Simulation summary

Hf2V2C3 (I4/mmm) by SevenNet-0 (machine-learned potential) → energy of formation -0.50 eV per atom
ZrSnO4 (No. 65) by r²SCAN → static permittivity 18.4
orthorhombic chromium monoboride (010)/rhombohedral copper aluminum oxide (01-12) contact by r²SCAN+rVV10 with HSE06 band edges (remark: this method failed a lab check: a barrier's change between two metals on one substrate) → electron barrier 1.25 eV, hole barrier 2.25 eV
CaY2Zn (P4mm) by r²SCAN → electrons per atom (filled shells, Y 4d) 2.2, band centre from the Fermi level (filled shells, Y 4d) -0.99 eV, electrons per atom (filled shells, Zn 3d) 10, band centre from the Fermi level (filled shells, Zn 3d) -7.13 eV
A15 Cr3Ge by mBEEF → volume 11.4 Å³ per atom
InTeI (No. 14), temp. 300 K by r²SCAN+rVV10 → frequency below which heat is carried (50%) 22 cm-1, frequency below which heat is carried (90%) 62 cm-1
Np2O4F (No. 12) by r²SCAN+U → sizes of spin moments (with spin-orbit coupling, Np) 2.15 μB
PoF4 (No. 141) by r²SCAN → hole mass (in the ab plane) 2.5 m_e, hole mass (along c) 4.9 m_e
K2CdCl4 (No. 12), (100) facet, film 22.9 angstroms in thickness by r²SCAN+D3(BJ) → calculated band gap 4.41 eV
RhPd5In6 (No. 65) by r²SCAN → plasma frequency 6.49 eV, rms Fermi velocity 8.84 ×10⁵ m/s, resistivity times mean free path 10.6 ×10⁻¹⁶ Ω m², lowest plasma frequency 6.23 eV, highest plasma frequency 6.67 eV, resistivity times mean free path along best axis 10.1 ×10⁻¹⁶ Ω m²
Ta2O3(TeO3)2 (No. 14) by r²SCAN → distance to the next valence band 0.00 eV
CdCoSnSe4 (No. 82) by r²SCAN (remark: not the ground state) → lowest optical phonon at the zone centre (negative if imaginary) 58.74 cm⁻¹
Ta3W2Mo2 (No. 2), (100) facet, film 8.1 angstroms in thickness by HSE06 → calculated band gap 0.00 eV
NbMoAs2 (No. 44), (1,1) superlattice by HSE06 → energy of formation -0.57 eV per atom
Ti3VRu8Ni4 (No. 139) by PBEsol → energy of formation -0.27 eV per atom
chalcopyrite AgGaS2 by PBE (remark: the highest polar mode's) → TO phonon at Γ 334 cm⁻¹
LaNi2Pd3 (No. 191) by r²SCAN → mean spins with what they induce (Ni) 0.66 μB
NiGa2TeO6 (No. 15) by r²SCAN+U → vibrational free energy (50 K) 67 meV/atom, vibrational free energy (100 K) 65 meV/atom, vibrational free energy (200 K) 56 meV/atom, vibrational free energy (298 K) 40 meV/atom, vibrational free energy (600 K) -47 meV/atom, vibrational free energy (1000 K) -217 meV/atom
CuCd2GaSe4 (No. 121) by r²SCAN+rVV10 → electron mass (in the ab plane) 0.087 m_e, electron mass (along c) 0.091 m_e
AgBiSnS3 (No. 11) by r²SCAN + SOC (remark: The undoped crystal's own electrons and holes change the coefficient by 10 μV/K or more up to 10¹⁸ per cm³ at 900 K, and the second set's often at heavier doping and lower temperature too. Those values hang on the gap, and on giving electrons and holes the same relaxation time. r2SCAN usually makes a gap too narrow. HSE06 gives these bands a gap of 1.23 eV) → undoped Seebeck coefficient (best conducting, 600 K) 193 μV/K, undoped Seebeck coefficient (best conducting, 900 K) 73 μV/K, undoped Seebeck coefficient (second, 600 K) -334 μV/K, undoped Seebeck coefficient (second, 900 K) -252 μV/K, undoped Seebeck coefficient (third, 900 K) -123 μV/K
LaRuIr2Al4 (R-3m) by r²SCAN → interband ε2 (3 eV) 12, interband ε2 (5 eV) 7.0
ZnIn3 (No. 166) by r²SCAN → volume 23.8 Å³ per atom
La3Cu2Si3 (No. 63) by r²SCAN → energy of formation -0.66 eV per atom
LiAgInF5 (No. 15) by r²SCAN + SOC → r2SCAN gap with the coupling 2.47 eV
TiVMoGa4 (I-4m2) by r²SCAN → volume 15.2 Å³ per atom
CaSnTeO6 (No. 149) by r²SCAN → electron Frohlich coupling 1.84, electron polaron binding 122 meV, electron polaron mass 0.61 m_e, hole Frohlich coupling 5.69, mean longitudinal polar phonon 65 meV
Ca2CuFeO3Se (No. 129) by PBEsol → elastic constant C13 61.31 GPa, elastic constant C33 139.8 GPa, elastic constant C44 47.82 GPa, largest spin moment on one atom 3.233 μB, Poisson's ratio (Hill average) 0.291, longitudinal speed of sound in a polycrystal 5.601 km/s [experiment: Ca2CuFeO3Se (P-42m): ordered moment = 4.02 μB (for Fe, 8 K, neutron powder diffraction)]
zinc-blende GaAs (No. 216), point defect K(Ga) by r²SCAN with HSE06 band edges (remark: further charges may be stable) → unpaired electrons (charge 0) 0.00, unpaired electrons (charge -1) 1, unpaired electrons (charge -2) 0.00
WMo3Te8 (No. 44) by HSE06 → calculated band gap 1.20 eV
C15 CaAl2 (Fd-3m) by LAK → energy of formation -0.35 eV per atom [experiment: formation enthalpy = -100 kJ/mol]
C5H9NS2 (P-1) by r²SCAN+rVV10 shifted to the HSE06 gap → refractive index at long wavelengths 1.79, electronic permittivity 3.22, refractive index at 589 nm 1.84, birefringence at long wavelengths 0.307, birefringence at 589 nm 0.356, Abbe number 24
AgScS2 (P-3m1), Mg on Sc's site, in the growth that favours it most by r²SCAN with HSE06 band edges → formation energy with Fermi level in mid gap 0.21 eV